Simulation summary

## Bi₂VO₅ (Cmc2₁)
r2SCAN+U+rVV10 results
remark: the magnetic order is undecided
largest atom-resolved magnetic moment: 0.68 μ_B
saturation magnetic polarisation Js: 0.11 T
FM stabilisation energy against the most favourable competing order: 0.0 meV per magnetic atom

## CoOsIr (P3̄m1)
DFT-PBEsol results
largest atom-resolved magnetic moment: 1.62 μ_B
saturation magnetic polarisation Js: 0.01 T
magnitude of the spin polarisation P at the Fermi energy: 6 %
FM stabilisation energy against the most favourable competing order: -30 meV per magnetic atom

## goethite (FeO(OH)) (Pnma)
r2SCAN+U+rVV10 results
largest atom-resolved magnetic moment: 3.92 μ_B
saturation magnetic polarisation Js: 0.00 T
FM stabilisation energy against the most favourable competing order: -162 meV per magnetic atom
experiment: ordered moment 4.45 μB (for Fe, at 15 K, by neutron diffraction, on a powder), saturation magnetisation 0.0025 T (goethite, weak parasitic ferromagnetism, approximate)

## CrAs₃O₆ (Aem2)
r2SCAN+U results
largest atom-resolved magnetic moment: 2.39 μ_B
saturation magnetic polarisation Js: 0.00 T
FM stabilisation energy against the most favourable competing order: -93 meV per magnetic atom

## Co3O(SeO4)(OH)4 (P1)
r2SCAN+U results
largest atom-resolved magnetic moment: 2.56 μ_B
saturation magnetic polarisation Js: 0.00 T
FM stabilisation energy against the most favourable competing order: -2 meV per magnetic atom

## Li₇RuRh (P3m1)
DFT-r2SCAN results
largest atom-resolved magnetic moment: 1.28 μ_B
saturation magnetic polarisation Js: 0.00 T
magnitude of the spin polarisation P at the Fermi energy: 0.0 %
FM stabilisation energy against the most favourable competing order: -18.5 meV per magnetic atom

## CsTiF₄ (P4/mmm)
DFT-PBE results
largest atom-resolved magnetic moment: 0.70 μ_B
saturation magnetic polarisation Js: 0.11 T
magnitude of the spin polarisation P at the Fermi energy: 100 %
FM stabilisation energy against the most favourable competing order: 2 meV per magnetic atom

## LiFeSnO4 (Pmc21)
r2SCAN+U results
largest atom-resolved magnetic moment: 3.98 μ_B
saturation magnetic polarisation Js: 0.00 T
FM stabilisation energy against the most favourable competing order: -11 meV per magnetic atom

## ThZnGa (Immm)
r2SCAN+rVV10 results
largest atom-resolved magnetic moment: 0.08 μ_B
saturation magnetic polarisation Js: 0.05 T
magnitude of the spin polarisation P at the Fermi energy: 12 %

## Mg₂Mn₃CrO₈ (P1̄)
DFT-r2SCAN results
remark: the magnetic order is undecided
largest atom-resolved magnetic moment: 3.26 μ_B
saturation magnetic polarisation Js: 0.08 T
FM stabilisation energy against the most favourable competing order: -39.1 meV per magnetic atom

## ScMnB₄ (Cmmm)
DFT-r2SCAN results
largest atom-resolved magnetic moment: 1.74 μ_B
saturation magnetic polarisation Js: 0.00 T
magnitude of the spin polarisation P at the Fermi energy: 0.0 %
FM stabilisation energy against the most favourable competing order: -14 meV per magnetic atom

## Rb₄Mn₃Cl₁₂ (Im3̄m)
r2SCAN+U results
largest atom-resolved magnetic moment: 4.05 μ_B
saturation magnetic polarisation Js: 0.30 T
magnitude of the spin polarisation P at the Fermi energy: 100 %
FM stabilisation energy against the most favourable competing order: 11 meV per magnetic atom

## CsCuCrF6 (Imma)
r2SCAN+rVV10 results
largest atom-resolved magnetic moment: 2.36 μ_B
saturation magnetic polarisation Js: 0.00 T
FM stabilisation energy against the most favourable competing order: -14 meV per magnetic atom

## Li₄Ni₃SnO₈ (C2/m)
r2SCAN+U results
largest atom-resolved magnetic moment: 1.68 μ_B
saturation magnetic polarisation Js: 0.32 T
FM stabilisation energy against the most favourable competing order: 3 meV per magnetic atom

## ScWC (P4/nmm)
DFT-PBE results
largest atom-resolved magnetic moment: 0.06 μ_B
saturation magnetic polarisation Js: 0.03 T
magnitude of the spin polarisation P at the Fermi energy: 41 %
FM stabilisation energy against the most favourable competing order: 0.7 meV per magnetic atom

## double perovskite Ba₂MnWO₆ (Fm3̄m)
r2SCANh results
largest atom-resolved magnetic moment: 4.23 μ_B
saturation magnetic polarisation Js: 0.00 T
experiment: ordered moment 4.5 μB (cubic double perovskite, for Mn, 2 K, neutron powder diffraction)